## BiRhTe [P213]
r²SCAN+rVV10 results
theoretical density: 10.45 g/cm3
ΔE vs. competing phases: -82 meV atom⁻¹
cohesive energy: 4.06 eV/atom
experimental value: BiRhTe (pyrite type): density 10.61 g/cm³ (298 K, X-ray density)

## tetragonal Ba2FeWO6 [P4mm]
HSE06 results
net magnetization: 0.00 μB/atom

## Na4CuNi3O8 [C2/m]
r²SCAN+U results
remark: the magnetic order is undecided
net magnetization: 0.06 μB/atom

## orthorhombic Na2LiAuSe2 [Ibam]
r2SCAN results
V/N: 23.5 Å^3/atom

## kesterite-type Cu2ZnGeSe4
r2SCAN results
largest principal effective mass of holes: 0.66 m_0
separation ΔE between the top valence band and the next lower band at the hole band edge: 0.08 eV
minimum energy separation to the next conduction band for states near the CBM: 1.53 eV
minimum splitting between the top two valence bands near the VBM: 0.00 eV
heavier-carrier mean m*: 0.61 m_0

## monoclinic BiSb3Se2Te4 [Cm], atomically thin sheet, 1-layer
PET-MAD-S 1.6+D3(BJ) (machine-learned potential) results
cleaving energy: 0.35 J/m²

## tetragonal MgPbS2 [P4/mmm]
LDA results
density of states within about 0.4 eV of the Fermi energy: 0.041 states/eV per atom

## orthorhombic PdRuF7 [Cccm]
r²SCAN+rVV10 results
ΔEf: -1.70 eV/atom

## Li2TlFeF6 [R-3]
r²SCAN+U results
V/N: 13.4 Å^3/atom

## Sc3PtAu2 [P-3m1]
PET-OMAD-S (machine-learned potential) results
aggregate shear-wave velocity VS: 1.965 km s⁻¹
Debye temperature derived from elastic moduli: 249.4 K

## Rb2NaAs [P63/mmc]
r²SCAN+rVV10 with independent particles and r²SCAN+rVV10's gap, where absorption reaches 1 per μm results
photon energy at which the absorption coefficient reaches 1 μm⁻¹: 0.77 eV

## In [I4/mmm], +1% uniaxial strain along [100]
PET-OMAD-S (machine-learned potential) results
remark: doubtful
strain energy Es: -0.014 meV atom⁻¹
axial stress under uniaxial loading (tensile positive): 0.084 GPa

## 2H-CuAlO2
r2SCAN results
incompressibility: 188 GPa
experimental value: CuAlO2 (R-3m): bulk modulus 200 GPa (high-pressure X-ray diffraction)

## monoclinic GeSi5N8 [Pm]
HSE06@PBE results
calculated maximum gap around the Fermi energy: 5.744 eV
calculated HOMO-LUMO energy gap ΔEHL: 5.744 eV

## antifluorite Na2Te, biaxially strained by -1.6% in the (001) plane
PBE results
directionally averaged hole effective mass (harmonic mean): 0.643 m_0
strain energy Es: 1.935 meV atom⁻¹
⟨σ∥⟩ (tension positive): -0.594 GPa

## hexagonal MgPb3 (11-20) [P-6m2], d_slab = 5.3 Å
PBEsol results
remark: doubtful: it includes the strain energy of another functional's geometry
γ_surf: 0.46 J/m²

## TiSe2, atomically thin sheet, two monolayers stacked with a 180° twist, selenium above deeper-lying selenium
rev-vdW-DF2 results
density of states within about 0.2 eV of the Fermi energy: 0.326 states/eV per atom

## Na2BaHgSb2 [P3m1], element: Hg
r2SCAN results
binding energy of the most easily removed Hg atom: 1.22 eV
V(pristine) − V(with one vacancy) for the most weakly bound Hg atom: -1.5 Å3
ΔM_tot of the cell on removal of one Hg atom: 0.00 μ_B

## cubic LuCo2Al [Fm-3m]
r2SCAN results
theoretical density: 9.16 g/cm3
ΔE vs. competing phases: 87 meV atom⁻¹
cohesive energy: 4.63 eV/atom
total DOS at the Fermi energy: 0.44 per eV per atom

## tetragonal Ti2WRu3 [P4/mmm]
PBEsol results
wavenumber of the lowest-lying optical phonon at the Brillouin zone centre (negative if imaginary): 102.6 1/cm

## hexagonal MnFeAs [P-62m]
r2SCAN results
current polarization (j_↑ − j_↓)/(j_↑ + j_↓): 0.0 %
lowest plasma frequency ωp along any direction: 1.82 eV
maximum plasma frequency over all directions: 2.68 eV
electron mean free path–resistivity product λρ_0: 28.9 10⁻¹⁶ Ω m²
ρλ along the best axis: 18.6 10⁻¹⁶ Ω m²
worst-axis ρλ product: 40.0 10⁻¹⁶ Ω m²

## monoclinic Y2C2S [C2/m]
r2SCAN results
ΔEf: -1.22 eV/atom

## Fe4Co3Ge [Im-3m]
r2SCAN results
ΔEf: -0.06 eV/atom

## antifluorite Mg2Si
HSE06 results
calculated band gap: 0.56 eV
experimental value: band gap 0.77 eV (antifluorite, 0 K)

## rhombohedral Mg2Ni3GaO8 [R3m], double counting: following, kelvin: 600
PBEsol+DMFT at 600 K, paramagnetic results
DMFT spectral gap in the paramagnetic state: 0.0 eV
DMFT quasiparticle mass enhancement m*/mb: 4.0
Sommerfeld constant per formula unit calculated within DMFT: 82.7 mJ/(mol K²)
largest PM-state long-lived site magnetic moment along one axis calculated with DMFT: 1.0 μ_B
maximum DMFT instantaneous local moment √⟨m_z²⟩: 1.37 μ_B

## orthorhombic SrGaSi [Pmmm]
r2SCAN results
net magnetization: 0.00 μB/atom

## cubic ScAuGe [F-43m]
LDA results
V/N: 19.4 Å^3/atom
experimental value: ScAuGe (P63mc): volume 18.34 Å³/atom (diffraction)

## Li3Cu [Pm-3m]
PET-OMat-S (machine-learned potential) results
wavenumber of the lowest-lying optical phonon at the Brillouin zone centre (negative if imaginary): 183.8 1/cm

## rhombohedral Rb3Cu3Sb2 [R-3m]
r²SCAN+rVV10 results
theoretical density: 4.74 g/cm3
ΔE vs. competing phases: 97 meV atom⁻¹
cohesive energy: 2.81 eV/atom

## LiScS2 [I41/amd]
HSE06 results
calculated band gap: 2.29 eV

## orthorhombic CaB2C2 [Pbcn]
r2SCAN results
theoretical density: 2.54 g/cm3
ΔE vs. competing phases: 55 meV atom⁻¹
cohesive energy: 6.32 eV/atom

## rhombohedral Na3LiF4 [R-3m]
r2SCAN results
ΔEf: -2.98 eV/atom